First-principles data

formula & space group & case & functional & remark & result & expt. \\
\hline
C₇Mn₂Sc₅ & Cmmm, #65 & - & r2SCAN & - & occupation n_3d per Sc atom 1.8; normalized first moment of the occupied Sc 3d projected density of states about E_F -2.84 eV; occupation n_3d per Mn atom 5.6; normalized first moment of the occupied Mn 3d projected density of states about E_F -2.73 eV; occupation n_2p per C atom 3.3; normalized first moment of the occupied C 2p projected density of states about E_F -3.76 eV & - \\
Ni8Ga & I4/mmm & - & r2SCAN & - & ρλ product along the least favorable axis 7.47 ×10⁻¹⁶ Ω m²; spin polarization of the current 48 % & - \\
Ni2Si on 6H-SiC(0001) & - & - & r2SCAN & - & interface energy 1.95 J/m^2 & - \\
CuO₇Ra₂Si₂ & P4̄2₁m, #113 & - & r2SCAN+U & - & magnitude of the spin contribution to the copper magnetic moment in the presence of SOC 0.72 μ_B & - \\
cesium zinc trifluoride & P6₃/mmc, #194 & - & r2SCAN & - & magnetic moment 0.0 μB/atom & - \\
Al₂La₃ & P4/mbm, #127 & - & r2SCAN & - & La 5d partial density of states at the Fermi level per eV per La atom 1.01; La 4f partial density of states at the Fermi level per eV per La atom 0.086; Al 3p partial density of states at the Fermi level per eV per Al atom 0.57 & - \\
orthorhombic YF3 & Pnma & interstitial Y & HSE06 & - & zero-phonon energy for hole capture at a centre of charge +2 7.01 eV; d_FC (hole capture, initial charge state +2) 1.87 eV; average phonon energy ⟨ħω⟩ for hole trapping at a defect of charge +2 42 meV; lower bound on the Huang–Rhys factor S for hole capture in charge state +2 44.2; crossing-point barrier for nonradiative multiphonon hole capture by the center in charge state +2 3.53 eV; luminescence band maximum for radiative capture of a hole by the defect with charge +2 5.14 eV & - \\
GaH3 & Immm & on the lattice of AlH3 & N12 & - & density of states within about 0.2 eV of the Fermi energy 0.123 states/eV per atom & - \\
AgNiPd₄ & P4/mmm, #123 & - & r2SCAN & - & density ρ 11.2 g/cm3 & - \\
IrO₆V₂ & P4₂/mnm, #136 & double counting: following, bands: r2scan, kelvin: 600 & r2SCAN+DMFT at 600 K & - & DMFT magnetic-ion character of the band-edge states (lesser of the two edge values, 0 if there is no gap or a broad band defines it) 0.00 % & - \\
CuLaRhSi₂ & I4̄m2, #119 & - & r2SCAN & - & unscreened free-carrier plasma energy ħω_p 4.60 eV; minimum principal-axis bare plasma energy ħω_p,min 4.02 eV; energy of the lowest plasmon mode 15.20 eV; solar absorptivity of the opaque material 44 %; T_lum (film thickness 10 nm) 39 %; width of the energy range where the principal components of Re ε differ in sign 0.00 eV & - \\
Au₃GePd₄ & I4/mmm, #139 & - & r2SCAN & metallic, and in good metals electrons carry most of the heat & Pugh's ratio B/G 6.57; speed of sound (longitudinal) 3.72 km s⁻¹; shear sound velocity 1.32 km s⁻¹; mean sound speed 1.50 km s⁻¹; Debye temperature θ_D 178 K; amorphous limit of the lattice thermal conductivity 0.56 W m-1 K-1 & - \\
Ni₂SeTeY₇ & Imm2, #44 & - & PBEsol & - & density of states within about 0.4 eV of the Fermi energy 0.919 states/eV per atom & - \\
AuGa₃Mg₃(113) surface & C2/m, #12 & - & r2SCAN & - & E_vac − E_F 4.1 eV & - \\
Y2NiRh & Pmma & 1 + 1 superlattice & PBEsol & - & density of states within about 0.4 eV of the Fermi energy 0.534 states/eV per atom; Hill shear modulus 30.79 GPa; aggregate Young's modulus Y (VRH) 83.09 GPa; ν (Hill average) 0.349; polycrystalline P-wave velocity 4.450 km s⁻¹; transverse acoustic velocity v_T in polycrystalline form 2.143 km s⁻¹ & - \\
C₁₆H₂₀CoN₁₄S₂(111) surface & P1̄, #2 & S (out of HNS) termination above CH, HN (out of HNS) and CH₂, from the bulk band edges & HSE06 & - & surface electron affinity 2.7 eV & - \\
La₄O₄S₃ & Amm2, #38 & - & r2SCAN & - & spontaneous polarization 6.2 μC/cm2; upper limit of the energy barrier to polarisation reversal 25.9 meV per atom; upper bound to the double-well depth of the polar distortion 25.9 meV per atom; intrinsic coercive field E_c (upper bound) 53.4 MV/cm; total-energy difference E(nonpolar reference) − E(polar) 25.9 meV per atom & - \\
BaCaGeO₄ & P2₁/m, #11 & - & r2SCAN & - & electric field gradient V_zz at Ba -14.6 ×10²¹ V/m²; quadrupole asymmetry parameter for barium 0.16; absolute value of the nuclear quadrupole coupling constant of barium 83.1 MHz; highest nuclear quadrupole resonance frequency of barium 41.7 MHz; electric field gradient V_zz at Ca -2.14 ×10²¹ V/m²; quadrupole asymmetry parameter for calcium 0.55 & - \\
magnesium hexafluorostannate & R3̄, #148 & - & HSE06 & doubtful: two programs disagree under PBEsol & ν (Hill average) -0.034 & - \\
ScF3 & Pm-3m & - & r2SCAN & - & volume 16 Å^3/atom & volume = 16.15 Å³/atom (300 K, diffraction) \\
C₂N₂Se₂Zn & C2/m, #12 & P = 0.5 GPa & DSH & - & calculated smallest valence-to-conduction band gap at the same k-point 4.095 eV & - \\
CoNbNiZn & F4̄3m, #216 & - & r2SCAN & - & bulk modulus 190 GPa & - \\
Pt₃Rb₂Se₄ & Fmmm, #69 & - & r2SCAN+rVV10 & - & energy separation between the two highest valence bands 0.42 eV & - \\
Br₃EuSbYb₂ & P4/mmm, #123 & - & r2SCAN+rVV10 & - & Eu local moment 6.86 μ_B & - \\